At the DFT (LDA) level, AsB3Sb2 in P3m1, #156 shows a volume per atom of 16.0 Å^3/atom.
At the DFT-PBEsol level, Br2Cl2MgRb2 in I4/mmm, #139 shows a volume per atom of 30.0 Å^3/atom.
According to MACE-MPA-0 (machine-learned potential), Pb3Se2Te in P21/m has a volume per atom of 31.9 Å^3/atom.
When Ca3WO6 (P21/c) is measured, the volume is 12.91 Å³/atom (diffraction). According to DFT-PBEsol, tricalcium tungstate in C2/m, #12 has a volume per atom of 12.9 Å^3/atom.
At the r2SCAN+rVV10 level, AgMgInSe3 in Cm shows a volume per atom of 27.1 Å^3/atom.
According to DFT-r2SCAN, BaCuSi in P-6m2 has a volume per atom of 25.1 Å^3/atom.
At the DFT-r2SCAN level, Y3Rh9B2As in P-3m1 shows a volume per atom of 15.8 Å^3/atom.
At the DFT (LDA) level, H3I3S3TiZr2 in Cm, #8 shows a volume per atom of 17.6 Å^3/atom.
According to DFT-r2SCAN, Na4CaSI4 in I4/mmm has a volume per atom of 30.8 Å^3/atom.
At the DFT-r2SCAN level, GeHfO3 in Pm-3m, #221 (external pressure of 12 GPa) shows a volume per atom of 12.8 Å^3/atom.
According to DFT-PBEsol, MgGeN2 in I-42d has a volume per atom of 11.8 Å^3/atom.
According to DFT-PBEsol, Ba23Bi15NO64Ra in R3m, #160 has a volume per atom of 17.9 Å^3/atom.
According to HSEsol, Cr9W4 in R-3m, #166 has a volume per atom of 12.4 Å^3/atom.
At the DFT-r2SCAN level, Ag2CuRbS2 in I4/mmm, #139 shows a volume per atom of 24.2 Å^3/atom.
According to DFT-r2SCAN, chromium gallium carbide in P6_3/mmc, #194 has a volume per atom of 11.9 Å^3/atom.
At the OFR2 level, Ag2CdI4 in I-42m shows a volume per atom of 36.2 Å^3/atom.
According to DFT-r2SCAN, KLaO6SnZr in I-4, #82 (ε_biax = +2% in the (110) plane) has a volume per atom of 14.0 Å^3/atom.
According to DFT-r2SCAN, AgBaMg in Pnma, #62 has a volume per atom of 30.9 Å^3/atom.
According to DFT-r2SCAN, Fe3NiPt4 in Pmma has a volume per atom of 13.7 Å^3/atom.
According to DFT-PBEsol, Co5In2Ni in R3m, #160 (ε_biax = -1% in the (10-10) plane) has a volume per atom of 13.0 Å^3/atom.
According to r2SCAN+rVV10, AgBr5CaHg in C2/c, #15 has a volume per atom of 34.0 Å^3/atom.
According to rev-vdW-DF2, Ag2CaSn2Y in P-3m1, #164 has a volume per atom of 24.9 Å^3/atom.
Experiment gives Si3N4 (P31c) a volume of 10.49 Å³/atom (diffraction). At the SCAN level, α-silicon nitride in P31c, #159 shows a volume per atom of 10.4 Å^3/atom.
According to r2SCAN+D3(BJ)-ATM, monoclinic copper germanium sulfide (ε_biax = -1.5% in the (001) plane) has a volume per atom of 17.7 Å^3/atom.
At the DFT-PBEsol level, Ba3O2S4Sr3 in Cm, #8 shows a volume per atom of 25.5 Å^3/atom.
According to DFT (LDA), ZnScSe2 in P4/mmm has a volume per atom of 19.1 Å^3/atom.
According to SOGGA, AlCuZr2 in P4/mmm, #123 has a volume per atom of 17.5 Å^3/atom.
At the DFT-r2SCAN level, CaCoNP in P4/nmm, #129 shows a volume per atom of 13.2 Å^3/atom.
According to DFT-r2SCAN, ordered Zr0.25Ti0.75 in Cmcm, #63 has a volume per atom of 18.9 Å^3/atom.
At the DFT-r2SCAN level, C2CuSbSc4 in P-6m2, #187 shows a volume per atom of 16.9 Å^3/atom.
At the PET-MAD-S 1.6 (machine-learned potential) level, BaF10Sc2Sr in C2, #5 shows a volume per atom of 18.0 Å^3/atom.
According to DFT-r2SCAN, Au2MnZn5 in I4/mmm, #139 has a volume per atom of 14.9 Å^3/atom.